Formula	Space group	Case	Functional	Remark	Result	experiment
Li₆Zr₄S₁₁	C2/m, #12	-	r2SCAN	-	calculated VBM–CBM gap 1.21 eV	-
ZrAu₂Zn	Fm3̄m, #225	-	PBEsol	-	theoretical density 13.15 g/cm³; DOS at EF 0.39 per eV per atom	-
TaNbS6	P-1	-	r2SCAN+rVV10	-	net magnetization 0.00 μ_B/atom	-
Ta₃VS₁₀	Amm2, #38	-	SCAN	-	calculated smallest valence-to-conduction band gap at the same k-point 0.633 eV	-
KAg₃Cl₄	Pm3̄m, #221	-	PBEsol	-	transverse elastic wave velocity in the polycrystal 1.499 km/s; elastic Debye temperature θD 179.6 K	-
RbPdF3	Pm-3m	-	r2SCAN	-	theoretical density 5.20 g/cm³; formation energy with respect to competing phases -38 meV per atom; crystal binding energy relative to isolated atoms 3.64 eV atom⁻¹	density 5.2 g/cm³ (cubic perovskite, single crystal, X-ray)
rock-salt BaS	Fm-3m	-	PBEsol+D3(BJ)	-	atomic volume 30.9 A^3/atom	volume 32.58 Å³/atom (diffraction)
LaGeSi	I-4m2	-	PBEsol with the coupling to phonons	-	Sommerfeld coefficient 6.47 mJ/(mol K²)	-
CsBaLa₃Sb₂Se₃	R3m, #160	-	HSE06	-	ΔEf -1.83 eV atom⁻¹	-
NaYF₄	P3, #143	-	r2SCAN+rVV10	-	theoretical density 4.39 g/cm³; formation energy with respect to competing phases -35 meV per atom; crystal binding energy relative to isolated atoms 5.56 eV atom⁻¹	NaYF4 (β, fluorite structure, Fm-3m): density 3.87 g/cm³ (298 K)
vacancy-ordered double perovskite Rb₂PtCl₆	Fm3̄m, #225	-	PBEsol	-	lowest ω_opt(Γ) (< 0 if imaginary) 46.55 cm-1	-
Cs₃Hg₆Sn₄F₂₃	C2/m, #12	-	HSE06	-	calculated VBM–CBM gap 3.44 eV	-
Cs₂AuSb	Cmcm, #63	-	r2SCAN+rVV10	-	ΔEf -0.62 eV atom⁻¹	-
ordered AlSb₀.₂₅As₀.₇₅	P4̄3m, #215	-	PET-OMAD-S (machine-learned potential)	-	B0 62 GPa	-
tetragonal GeO₂	-	at 12 GPa	PBEsol	-	atomic volume 9.0 A^3/atom	GeO2 (P42/mnm) at ambient pressure: volume 9.26 Å³/atom (diffraction)
GdHfH₄	P4/mmm, #123	-	r2SCAN	-	highest zone-centre vibrational wavenumber excluding the longitudinal-optical (LO) shift 1301 cm-1; lowest optic-mode frequency ω_opt,min 118 cm-1; frequency of H vibrating in phase with its periodic images 1129 cm-1	-
SrHF	F-43m	-	optB86b-vdW	-	net magnetization 0.00 μ_B/atom	-
β-BiI	C2/m	-	r2SCAN+rVV10	without LO-TO splitting	ω_max(Γ) 132 cm-1	highest zone-centre phonon 115 cm⁻¹ (polarised Raman at room temperature)
BaSrF₂I₂	Imma, #74	-	LDA (VWN)	-	average electron effective mass 0.33 m₀	-
AgSO₄	P1̄, #2	-	r2SCAN	-	theoretical density 4.13 g/cm³; formation energy with respect to competing phases -15 meV per atom; crystal binding energy relative to isolated atoms 3.87 eV atom⁻¹	-
rock-salt YSe	Fm3̄m, #225	-	WC	-	calculated VBM–CBM gap 0.00 eV	band gap 0 eV (a metal, no gap)
AgCuAu₂Sn₂	Cmcm, #63	-	RPBE	-	ΔEf -0.08 eV atom⁻¹	-
SrMg₂Bi₂	P3̄m1, #164	-	HSE06 with spin-orbit coupling	-	calculated VBM–CBM gap 0.48 eV	-
Li₂Mg₅Ni₃O₁₀	P1̄, #2	-	r2SCAN	-	formation energy with respect to competing phases 32 meV per atom; crystal binding energy relative to isolated atoms 4.91 eV atom⁻¹	-
ordered SnS₁.₅Se₀.₅	Imm2, #44	ε = +2.4% along [100], all other strain components zero	PBEsol	-	strain energy 2.889 meV per atom; axial stress under uniaxial loading (tensile positive) 1.804 GPa	-
gamma-Mg₂SiO₄	-	+1.6% uniaxial strain parallel to [001]	PBEsol	-	lowest ω_opt(Γ) (< 0 if imaginary) 193.6 cm-1; mean κ_lat (T = 300 K) 28.24 W/(m K); lattice thermal conductivity κ⊥ (normal to c) at room temperature 29.26 W/(m K); c-axis lattice thermal conductivity at room temperature 26.22 W/(m K); average lattice thermal conductivity of the isotopically pure crystal at room temperature 29.00 W/(m K)	unstrained Mg2SiO4 (forsterite, Pnma): thermal conductivity 3.3 W/(m K) (ceramic), thermal conductivity 5.12 W/(m K), thermal conductivity 5.573 W/(m K)
Ta₂Co	I4/mcm, #140	-	PET-OMAD-S (machine-learned potential)	-	Hill shear modulus 70.17 GPa; Hill Young's modulus EH 189.2 GPa; C11 311.1 GPa; C12 177.1 GPa; C13 145.8 GPa; C33 306.4 GPa	-
Mg₂Ru₂Ge	P4/mbm, #127	-	r2SCAN	-	ΔEf -0.24 eV atom⁻¹	-
Ta₂Se	P4/nmm, #129	-	r2SCAN	-	spin polarization of the current (negative for minority spin) 0.0 %; smallest principal plasma frequency 2.24 eV; largest plasma energy ħω_p along any direction 3.00 eV; bulk resistivity times mean free path, ρ0λ 21.1 10⁻¹⁶ Ω m²; product of bulk resistivity and mean free path along the most favourable axis 18.6 10⁻¹⁶ Ω m²; ρ0λ along the worst transport axis 29.4 10⁻¹⁶ Ω m²	-
Sc₂TcO₅	P4₂/m, #84	-	r2SCAN	-	net magnetization 0.00 μ_B/atom	-
Nb₄CuSn₂Si	I4/mcm, #140	-	r2SCAN	-	atomic volume 17.4 A^3/atom	-
Ra2PaSbO6	R3	-	r2SCAN	-	theoretical density 8.44 g/cm³; crystal binding energy relative to isolated atoms 5.76 eV atom⁻¹	-